Net moment: calculated and measured

Th6Mn23-type Hf6Co23: calculated: DFT (r2SCAN) 1.15 μB/atom; r2SCAN+rVV10 1.141 μB/atom | experiment: 0.523 μB (saturation moment per atom, Th6Mn23 type)
MnB2 (P6/mmm): calculated: DFT (PBEsol) 0 μB/atom; DFT (r2SCAN) 0 μB/atom; hybrid DFT (HSE06) 0 μB/atom | experiment: 0.0633 μB (saturation moment per atom, AlB2 type); 0.0833 μB (saturation moment per atom, AlB2 type, bulk magnetic measurements); 0.19 μB (saturation moment per atom, per Mn atom, corrected for Mn3B4 impurity)
EuPtSi3 (I4mm): calculated: DFT (PBE) 0 μB/atom | experiment: 1.36 μB (saturation moment per atom, tetragonal BaNiSn3-type, single crystal, in a saturating field, 2 K, magnetization)
NaYbS2 (R-3m): calculated: DFT (r2SCAN) 0 μB/atom; revTPSS 0.22 μB/atom; r2SCAN+rVV10 0 μB/atom | experiment: 0.4 μB (saturation moment per atom, in a saturating field, in the basal plane, high-field magnetization)
shandite Co3Sn2S2: calculated: DFT (PBE) 0.143 μB/atom; DFT-LDA 0.105 μB/atom; hybrid DFT (HSE06) 0.143 μB/atom | experiment: 0.1243 μB (saturation moment per atom, powder, magnetisation); 0.129 μB/atom (roughly, at 2 K, by SQUID magnetometry, on a single crystal); 0.1412 μB (saturation moment per atom, single crystal, 50 K, saturation magnetisation from M-H loop); 0.124 μB (saturation moment per atom, shandite, single crystal)
PtF3 (R-3): calculated: DFT (r2SCAN) 0.25 μB/atom; DFT (PBE) 0 μB/atom | experiment: 0.2 μB (saturation moment per atom, LiSbF6 type, 4.2 K, magnetization vs 1/H)
Fe3P (I-4): calculated: DFT (r2SCAN) 1.74 μB/atom; DFT (PBEsol) 1.3 μB/atom; DFT-LDA 1.115 μB/atom | experiment: 1.38 μB/atom (extrapolated to 0 K, from the saturation magnetisation, on bulk and powder samples); 1.381 μB (saturation moment per atom, magnetization extrapolated to infinite field and 0 K)
GdMg2Cu9 (P63/mmc): calculated: PBE+U 0.614 μB/atom; DFT (r2SCAN) 0 μB/atom | experiment: 0.5833 μB (saturation moment per atom, single crystal, in a saturating field, magnetisation isotherm)
Th2Co17 (R-3m): calculated: DFT-LDA 1.157 μB/atom; DFT (PBEsol) 1.211 μB/atom; DFT (r2SCAN) 1.397 μB/atom | experiment: 1.27 μB (saturation moment per atom, Th2Zn17 type, 0 K)
Lu2Ni17 (P63/mmc): calculated: DFT (r2SCAN) 0.474 μB/atom | experiment: 0.263 μB (saturation moment per atom, possible nickel contamination, not corrected)
CoSn(BO3)2 (R-3): calculated: DFT (PBE) 0 μB/atom; DFT (r2SCAN) 0.3 μB/atom; DFT (PBEsol) 0.3 μB/atom | experiment: 0.213 μB (saturation moment per atom, powder, in a saturating field, 1.8 K, saturation magnetization in fields up to 14 T)